| compound | symmetry | case | functional | remark | result | experiment |
|---|---|---|---|---|---|---|
| ZrCo<sub>2</sub>Pd | P4/mmm | - | DFT (r2SCAN) | - | Zr local moment -0.35 μB; Co local moment 1.36 μB; Pd local moment -0.06 μB | - |
| CaF<sub>2</sub> | Fm-3m | - | DSH | - | computed bandgap 12.89 eV | band gap 12.0 eV (fluorite) |
| NaCrF<sub>4</sub> | P2<sub>1</sub>/c | - | r2SCAN+U | - | m<sub>e</sub>* 2.50 m0 | - |
| Na<sub>2</sub>Zr(OH)<sub>6</sub> | P-3 | - | r2SCAN+rVV10 | - | electron mass m* in the basal (ab) plane 7.4 m0; electron effective mass along [001] 1.5 m0 | - |
| Mn<sub>4</sub>Sb<sub>2</sub>O<sub>9</sub> | P-1 | - | r2SCAN+U | - | theoretical density 5.64 g/cc; signed distance to the hull of all other phases (positive above) 5 meV/atom | - |
| PdPtBi | C2/m | - | DFT (r2SCAN) | - | real part of the dielectric function at 633 nm -8.5; imaginary permittivity ε″ at 633 nm 20 | - |
| TaI<sub>4</sub> | P-1 | - | r2SCAN+rVV10 | - | volume 38.5 Å³ per atom | - |
| Sc3IrO7 | C2221 | - | DFT (r2SCAN) | - | largest spin magnetic moment in an atom-centered sphere 0.82 μB | - |
| NiGeSb | R-3m | - | DFT (r2SCAN) | - | volume 19.8 Å³ per atom | - |
| vertical MoSe<sub>2</sub>/PtSe<sub>2</sub> heterostructure of monolayers | - | - | r2SCAN+rVV10 | - | E<sub>bind</sub> 16.0 meV Å⁻²; van der Waals gap 3.50 Å; interface dipole (ID) -0.0579 eV | - |
| YBO2Se | Cmc21 | - | DFT (r2SCAN) | signs depend on the cell's orientation | ionic contribution to the Pockels coefficient r<sub>51</sub> -0.47 pm/V; ionic contribution to the Pockels coefficient r<sub>13</sub> -0.40 pm/V; ionic contribution to the Pockels coefficient r<sub>42</sub> -0.17 pm/V; ionic contribution to the Pockels coefficient r<sub>33</sub> 0.04 pm/V; ionic contribution to the Pockels coefficient r<sub>23</sub> 0.25 pm/V | - |
| Sc4Rh2Cu | R-3m | - | DFT (r2SCAN) | - | bulk resistivity times mean free path along the axis where the product is largest 14.8 ×10⁻¹⁶ Ω m² | - |
| Dy4SeS3 | P63/mmc | - | DFT (r2SCAN) | - | ΔE<sub>f</sub> -2.21 eV per atom | - |
| C<sub>5</sub>H<sub>4</sub>N<sub>2</sub>O<sub>3</sub>S<sub>2</sub> | P-1 | P = 2 GPa | HSE06+D3 | - | volume 10.1 Å³ per atom | C5H4N2O3S2 (P-1) at ambient pressure: volume 11.38 Å³/atom (293 K, diffraction) |
| Ga5P3As2 | Cm | (010) surface, 7.8 Å film | DFT (r2SCAN) | - | surface EA 4.03 eV | - |
| Cs<sub>3</sub>In<sub>2</sub>I<sub>7</sub> | I4/mmm | - | hybrid DFT (HSE06) | - | computed E<sub>g</sub>^SOC 0.00 eV | - |